Computed values

crystal, symmetry, system, observed, functional, result
Ca2Pt3, Cmce, -, -, DFT (r2SCAN), interband ε2 (3 eV) 11; interband ε2 (5 eV) 5.4
tetragonal Ti5Se4, I4/m, "Ni-for-Ti substitution (12-fold site), 1 in 15", -, DFT-PBEsol, density of states within about 0.4 eV of the Fermi level 0.733 states/eV per atom
rhombohedral Na2LiSbCl6, R3, -, -, r2SCAN + SOC, valence spin splitting 4 meV; conduction spin splitting 20 meV; conduction spin splitting coefficient α 0.17 eV Å
hexagonal Sr2Pd6Cu3Ag, P-6m2, -, -, DFT-PBEsol, volume 17.6 Å³/atom
rhombohedral InGa4PAs4, R3m, "+1.5% biaxial strain in the (0001) plane, other dimensions held", -, DFT (r2SCAN), lowest optical phonon at the zone centre (negative if imaginary) 40.55 cm⁻¹
zircon-type holmium phosphate, -, -, "formation enthalpy = -1972 kJ/mol (powder, 298.15 K, oxide-melt solution calorimetry)", PBE+D3, formation energy -3.10 eV/atom
monoclinic HfTiPd2, P2_1/m, -, -, DFT (r2SCAN), density 10.9 g/cm³
orthorhombic BaSr2MnSe4, Cmcm, -, -, r2SCAN+rVV10, distance to the next valence band of its spin 0.07 eV
rock-salt CdS, Fm-3m, -, "CdS (wurtzite, P63mc): formation enthalpy = -144.3 kJ/mol (298 K)", HSE06+D3, formation energy -0.70 eV/atom
tetragonal AgZn2BO4, I-42m, -, -, r2SCAN shifted to the HSE06 gap, refractive index at long wavelengths 1.97; electronic permittivity 3.88; refractive index at 589 nm 2.02; birefringence at long wavelengths 0.035; birefringence at 589 nm 0.040; onset of direct absorption at 1 per μm 3.13 eV
monoclinic C13H17BCl2N2, Cc, -, -, r2SCAN+rVV10, theoretical band gap 4.10 eV
orthorhombic Cs3LiGe4, Pnma, -, -, DFT (r2SCAN), density 4.10 g/cm³; energy above competing phases -22 meV/atom; cohesive energy 2.73 eV/atom